Simulation summary

AgCd2GaO4 (space group I-42m) (T = 300 K) was studied in r2SCAN meta-GGA, where its κ_lat equals 1.2 W m⁻¹ K⁻¹, its lattice thermal conductivity κ_l in the absence of isotopic disorder equals 1.2 W m⁻¹ K⁻¹, its lattice thermal conductivity at a grain size of 100 nm equals 1.1 W m⁻¹ K⁻¹, its phonon thermal diffusivity equals 0.53 mm²/s, its volumetric heat capacity at constant volume equals 2.32 MJ/(m³ K) and its mode-heat-capacity-weighted average anharmonic linewidth as a percentage of frequency equals 6.3.
Within r²SCAN+rVV10, CsNpTiTe5 (space group Pmma) is found to have a net magnetic moment μ of 0.00 μB per atom.
LaLuO3 (space group Cm) was studied in HSE06 hybrid DFT, where its computed minimum vertical gap between the valence and conduction bands equals 4.96 eV. As measured, LaLuO3 (perovskite, Pnma) has an optical gap of 5.6 eV.
Sc6GeS5 (space group C2/m) was studied in r2SCAN meta-GGA, where its DOS at the Fermi level equals 0.43 per eV per atom.
Within r²SCAN+U, Mn3Sn3Te2O16 (space group Cm) is found to have a Bader partial charge averaged over Mn sites of 1.75 e, a Bader partial charge averaged over Sn sites of 2.55 e, a Bader partial charge averaged over Te sites of 3.39 e and a Bader partial charge averaged over O sites of -1.23 e.
Ba2La2Mn4O11 (space group Cmmm) was studied in r²SCAN+U shifted to the HSE06 gap, where its computed absorption edge offset above E_g equals 0.89 eV, its direct absorption onset at α = 10 μm⁻¹ equals 2.49 eV, its α_direct at λ = 589 nm equals 0.00 per μm and its limiting efficiency of a 0.5-micrometre-thick solar cell based on the direct absorption spectrum equals 7.8 %.
Within r²SCAN+rVV10, tin diselenide (01-18) (space group R-3m) (outermost layer Se (out of SnSe2), subsurface SnSe (out of SnSe2) and SnSe2, from the bulk band edges) is found to have a surface ionization potential (IP) of 6.54 eV.
C14H4N4F6 (space group P-1) was studied in r²SCAN+rVV10, where its mean atomic volume equals 10.5 Å^3/atom. Measurements on it find a volume of 11.05 Å³/atom (100 K, diffraction).
Al2TeSe4 (space group I4/m) was studied in PBEsol+D3(BJ) (remark: without LO-TO splitting), where its highest Γ-point phonon frequency equals 411 cm⁻¹.
SrLaSn6 (space group P4/mmm) was studied in r2SCAN meta-GGA, where its σ_abs/V for a small spherical nanoparticle in water at λ = 400–700 nm equals 13 μm²/μm³ and its σ_abs/V for a small spherical nanoparticle in water at λ = 700–1350 nm equals 2.2 μm²/μm³.
UO2(O2)·4H2O (space group C2/c) was studied in r²SCAN+rVV10, where its root-mean-square displacement of uranium atoms along a at 298 K equals 0.099 angstrom, its U rms displacement from equilibrium along b, ⟨u_b²⟩^(1/2), at 298 K equals 0.131 angstrom, its u_rms,∥c(U, 298 K) equals 0.079 angstrom, its root-mean-square displacement of oxygen atoms along a at 298 K equals 0.126 angstrom, its O rms displacement from equilibrium along b, ⟨u_b²⟩^(1/2), at 298 K equals 0.177 angstrom and its u_rms,∥c(O, 298 K) equals 0.124 angstrom.
Within r²SCAN with HSE06 band edges, Ga on Bi's site in Bi3Ga5O12 (space group Ia-3d) (in the growth that favours it most) (remark: further charges may be stable) is found to have an E_form (E_F at midgap) of 1.78 eV.
Ba5Sr3Au2 (space group Ibam) was studied in r2SCAN meta-GGA, where its total spin moment (SOC included) equals 0.06 μB per formula unit.
Within r²SCAN with HSE06 band edges, As on Si's site in MgCdSi2P4 (space group I-4) (site 2d at 0 0.5 0.75, in the growth that favours it most) is found to have a formation energy in the +1 charge state with the Fermi level at the valence band maximum of 0.04 eV, a formation energy in the 0 charge state with the Fermi level at the valence band maximum of 1.65 eV and a formation energy in the -1 charge state with the Fermi level at the valence band maximum of 3.64 eV.
Within r²SCAN+rVV10 with HSE06 band edges, cubic SrS (100) on cubic Si (100), lattice match 3 is found to have a valence-band edge of SrS above that of Si of -1.71 eV and a conduction-band edge of SrS above that of Si of 0.594 eV.
L12 Cu3Al (110) was studied in r2SCAN meta-GGA, where its workfunction equals 4.57 eV.
molybdenum (space group Im-3m) was studied in SG4, where its bulk modulus B_0 equals 281 GPa. In experiments on Mo (Im-3m), the bulk modulus is 266 GPa (isothermal, piston-cylinder compression).
Within r2SCAN meta-GGA, Al10Ge2O19 (space group Cmc2_1) is found to have an α_h of 9.18 and a mean polar LO phonon energy of 83 meV.
Im-3m V(100) on P63mc AlN(10-10) was studied in r²SCAN+rVV10 with HSE06 band edges (remark: this method failed a lab check: a barrier's change between two metals on one substrate), where its E_c − E_F at the interface equals 1.73 eV and its E_F − E_v at the interface equals 3.91 eV.
Within r²SCAN+rVV10 with HSE06 band edges, cubic La2Hf2O7 (110) on monoclinic Lu2WO6 (001) is found to have a valence-band edge of La2Hf2O7 above that of Lu2WO6 of 0.76 eV and a conduction-band edge of La2Hf2O7 above that of Lu2WO6 of 1.92 eV.
Within HSE06 hybrid DFT, Cs2PbO3 (space group Cmcm) is found to have a computed band gap of 2.88 eV.
Within r²SCAN+U, huntite-type neodymium ferroborate is found to have a Nd 5d orbital occupancy per atom of 1.1, a Nd 5d-band center vs. VBM (occupied states) of -3.40 eV, a Fe 3d orbital occupancy per atom of 5.6, a Fe 3d-band center vs. VBM (occupied states) of -5.89 eV, a B 2p orbital occupancy per atom of 1.0 and a B 2p-band center vs. VBM (occupied states) of -4.80 eV.
Within r2SCAN meta-GGA, CoPd (space group P4/mmm) is found to have a Co 3d orbital occupancy per atom of 7.6, an occupied Co 3d band center relative to the Fermi level of -2.69 eV, a Pd 4d orbital occupancy per atom of 9.3 and an occupied Pd 4d band center relative to the Fermi level of -3.46 eV.
Within r²SCAN+rVV10, hexagonal Ru (0001) deposited on cubic GaN (110) is found to have a shortest nearest-neighbour distance across the interface of 2.18 angstrom and an interface dipole of 0.59 eV.